Calculated properties

| Crystal | Symmetry | Case | Functional | Remark | Result | expt. |
|---|---|---|---|---|---|---|
| cobalt disilicide (CoSi2) | P4/mmm, #123 | (110) surface, film thickness 7.6 Å | PBEsol | - | ⟨dNN⟩ 2.261 Å; extent of the slab's atomic coordinates along the surface normal 5.944 Å; separation of the closest pair of atoms 2.202 Å | - |
| CoMnSi4 | Pmmm, #47 | - | r2SCAN | - | D_calc 5.01 g/cm^3; E_coh per atom 4.69 eV/atom; density of states at the Fermi level 0.14 per eV per atom | - |
| niobium dioxyfluoride (NbO2F) | Cm, #8 | - | r2SCAN | - | cell volume per atom 16.4 Å³/atom | - |
| TlCsSe | Pnma, #62 | - | PBE | - | D_calc 5.62 g/cm^3; energy above the lowest-energy combination of other phases -56 meV per atom; E_coh per atom 2.56 eV/atom | - |
| TaZr3Se8 | P2/m, #10 | nanosheet, thickness of 2 layers | PBE+D3(BJ) | - | cleavage energy 0.52 J/m2 | - |
| cubic perovskite cesium calcium bromide | - | - | LAK | - | hole eff. mass (directional harmonic avg.) 1.383 m0 | - |
| AuAgRa | P-6m2, #187 | wavelength: 633, thickness: 10 | r²SCAN, for the best-conducting or the mean polarisation | above a zero of ε1 at 1.29 eV that is too damped to count | lowest plasmon energy (best-conducting or mean polarization) 7.26 eV | - |
| ordered Hf0.25Ti0.75C | P4/mmm, #123 | - | PET-MAD-S 1.6 (machine-learned potential) | without LO-TO splitting | maximum zone-center phonon frequency (no LO-TO splitting) 674 cm⁻¹ | - |
| Ti3B4 | Immm | - | r2SCAN | - | D_calc 4.58 g/cm^3; energy above the lowest-energy combination of other phases -5 meV per atom; E_coh per atom 6.54 eV/atom; density of states at the Fermi level 0.30 per eV per atom | density = 4.56 g/cm³ (orthorhombic, theoretical density) |
| Ni2RbF6 | P-31m, #162 | - | r²SCAN+rVV10 | - | theoretical band gap 0.00 eV | - |
| hcp Re | P63/mmc | - | PBE | - | cell volume per atom 14.9 Å³/atom | volume = 14.71 Å³/atom (diffraction) |
| CoCaGe | P4/nmm, #129 | double counting: fixed, kelvin: 600 | PBEsol+DMFT at 600 K with a fixed double counting, paramagnetic | - | DMFT spectral gap in the paramagnetic state 0.0 eV; m*/m_band (DMFT) 1.5; linear specific-heat coefficient γ (DMFT, per f.u.) 15.7 mJ/(mol K²); largest long-lived local moment along one axis in paramagnetic DMFT 0.4 Bohr magnetons; largest single-axis instantaneous local moment from dynamical mean-field theory 1.43 Bohr magnetons | - |